When BaMnO3 (space group P63mc) is calculated with r2SCAN, the m$_{spin}$(Mn) is 2.39 Bohr magnetons. In experiments on BaMnO3 (hexagonal, P63/mmc), the ordered moment is 3 μB (for Mn, 1.8 K). We ran LAK on Pb$_2$MnO$_4$ (lead manganese oxide) (space group P-42$_1$c, tetragonal) and found that its m$_{spin}$(Mn) is 2.56 Bohr magnetons. When rutile-type manganous fluoride is calculated with vdW-DF-cx, the m$_{spin}$(Mn) is 4.14 Bohr magnetons. Measurements on MnF2 (P42/mnm) find an ordered moment of 5 μB (rutile, for Mn). When Heusler Mn$_2$VGa is calculated with optB86b-vdW, the m$_{spin}$(Mn) is 1.33 Bohr magnetons and the m$_{spin}$(V) is 0.69 Bohr magnetons. As measured, Mn2VGa (Fm-3m) has an ordered moment of -1.28 μB (for Mn, 295 K, neutron diffraction at room temperature) and an ordered moment of 0.7 μB (for V, with roughly 8% anti-site disorder, at 6 K, by neutron diffraction). When BiMnO3 (space group C2/c) is calculated with r2SCAN+rVV10, the m$_{spin}$(Mn) is 3.79 Bohr magnetons. In the lab, BiMnO3 (monoclinic perovskite, C2) shows an ordered moment of 3.2 μB (for Mn, 20 K, neutron powder diffraction). We ran LDA on Heusler Ru$_2$MnGa and found that its m$_{spin}$(Mn) is 2.36 Bohr magnetons.